Calculated properties

Li10B14O25Cl2 (space group F23, cubic) by r2SCAN → mean Bader effective charge Q_B of Li 0.91 e, mean Bader effective charge Q_B of B 2.43 e, mean Bader effective charge Q_B of O -1.65 e, mean Bader effective charge Q_B of Cl -0.89 e
CeTeO5 (space group C2/c, monoclinic) by r2SCAN → energy above the convex hull 0.0 meV per atom, cohesion energy 5.07 eV atom⁻¹, mass density 5.82 g/cc, energy of formation including the spin-orbit interaction -2.141 eV atom⁻¹
La on BAs(001) by r2SCAN → energy per unit interface area -2.41 J m⁻²
InSn2Sb3 (space group I4/mmm, tetragonal), sulfur incorporated on the antimony sublattice (next to 1 In and 5 Sn), 1 in 15 by r2SCAN (remark: doubtful) → average DOS within approximately ±0.4 eV of the Fermi level 0.434 states/eV per atom
Lu8C3N (space group R-3m) by r2SCAN → E_form -0.74 eV atom⁻¹
B2 CoGa (space group Pm-3m), dilute W solute by r2SCAN (remark: it replaces Ga) → enthalpy of solution at saturation 0.22 eV, change in volume on solute incorporation 5.6 Å³ per solute atom
Ba3As14 (space group P21/c, monoclinic), sulfur incorporated on the arsenic sublattice, site 4e at 0.39 0.56 0.82 by r2SCAN+rVV10 with HSE06 band edges → 300 K emission peak width (FWHM) for capture of a VBM hole by the 0 charge state 0.36 eV
Sr2SeBr2 (space group R-3m, rhombohedral), sheet, 3 layers by PET-OMat-S+D3(BJ) (machine-learned potential) → energy of cleavage 0.19 J m⁻²
Ti2NiGe2 (space group C2/m) by r2SCAN → closest Ni–Ge contact distance 2.26 angstrom, closest Ti–Ge contact distance 2.61 angstrom
Ca2FeSn2 (space group C2/m, monoclinic) by r2SCAN (remark: metallic, and in good metals electrons carry most of the heat) → ratio of bulk to shear moduli (K/G) 1.49, longitudinal speed of sound 4.47 km/s, shear-wave speed c_s 2.66 km/s, mean sound velocity v_m 2.94 km/s, Θ_D 296 K, amorphous limit of the lattice thermal conductivity 0.62 W m⁻¹ K⁻¹
Ca2Pt6As (space group C2/m, monoclinic) by r2SCAN → E_form -0.77 eV atom⁻¹
WSeTe on Mo0.5W0.5Se2 by HSE06 with r2SCAN's spin-orbit shift → computed band gap of Mo0.5W0.5Se2 1.759 eV, computed band gap of WSeTe 1.493 eV
YCm4N5 (space group I4/m, tetragonal) by HSE06 → computed band-gap energy 0.00 eV
wadsleyite (Mg2SiO4) (space group Imma, orthorhombic), iron incorporated on the magnesium sublattice (site 2 of 3), 1 in 16 by DD-RSH-CAM → computed widest band gap in the vicinity of the Fermi level 7.016 eV, computed E_LUMO − E_HOMO 7.016 eV, M_tot per cell 4 Bohr magnetons, maximum local spin moment 3.766 Bohr magnetons [observed: undoped Mg2SiO4 (Pnma): optical gap = 8.4 eV (optical absorption and reflectivity)]
HoPdSn (space group P-62m) by r2SCAN → modulus of elasticity in shear 49.0 GPa, Young's modulus (Y) 127 GPa, Poisson's ratio 0.30, mass density 10.1 g/cc, modulus of hydrostatic compression 106 GPa, elastic anisotropy index Aᵁ 0.38
TiNbSb (space group I4/mmm, tetragonal) by r2SCAN → Nb NQCC (absolute value) 77.5 MHz, highest NQR transition frequency for Nb 12.9 MHz, EFG tensor eigenvalue V_zz for Sb -2.56 ×10²¹ V/m², quadrupole asymmetry parameter for antimony 0.13, Sb NQCC (absolute value) 33.6 MHz, highest NQR transition frequency for Sb 10.0 MHz
SrPt (space group Pnma, orthorhombic) by r2SCAN → lightness in the CIE L*a*b* color space 71, a* 4, b* (CIELAB color) -1, CIE 1976 a,b chroma 4
Bi2Cu2InO4S2 (space group I4/mmm) by r2SCAN+rVV10 → DOS at E_F 0.23 per eV per atom
YScO3 (space group R-3, rhombohedral), holes by HSE06+SOC → absolute Seebeck coefficient S(T = 900 K) at doping level N = 1e+18 cm⁻³ 901 uV/K, absolute Seebeck coefficient S(T = 900 K) at doping level N = 1e+19 cm⁻³ 703 uV/K, absolute Seebeck coefficient S(T = 900 K) at doping level N = 1e+20 cm⁻³ 505 uV/K, absolute Seebeck coefficient S(T = 900 K) at doping level N = 1e+21 cm⁻³ 306 uV/K
Hf6RhIn2 (space group P-62m, hexagonal) by PBEsol → E_form -0.33 eV atom⁻¹
MnAl2Se3S (space group P1), at 600 K by r2SCAN → lattice thermal conductivity along the a axis 3.0 W m⁻¹ K⁻¹, phonon thermal conductivity along b 3.2 W m⁻¹ K⁻¹, lattice thermal conductivity κ_l in the c direction 3.9 W m⁻¹ K⁻¹
BeO (space group P42/mnm, tetragonal), lithium incorporated on the beryllium sublattice by r2SCAN with HSE06 band edges (remark: further charges may be stable) → no-phonon line energy for electron trapping by the defect in charge state 0 7.20 eV, lattice relaxation energy for electron capture by the 0 charge state 1.58 eV, avg. phonon energy (e⁻ capture at q = 0) 98 meV, lower-bound Huang-Rhys factor for capture of an electron by the defect with charge 0 16.2, classical activation energy for non-radiative electron capture by a centre of charge 0 4.99 eV, PL peak position for radiative electron capture by the 0 charge state 5.62 eV
Ta2Co3Ni3 (space group Pmmm, orthorhombic) by r2SCAN → absorption cross section per particle volume (C_abs/V) for a small sphere immersed in water, 400 to 700 nm 7.1 μm²/μm³, absorption cross section per particle volume (C_abs/V) for a small sphere immersed in water, 700 to 1350 nm 2.2 μm²/μm³
TiVBi (space group I4/mmm, tetragonal) by r2SCAN+rVV10 → magnitude of the spin contribution to the titanium magnetic moment in the presence of SOC 0.48 Bohr magnetons, magnitude of the spin contribution to the vanadium magnetic moment in the presence of SOC 1.48 Bohr magnetons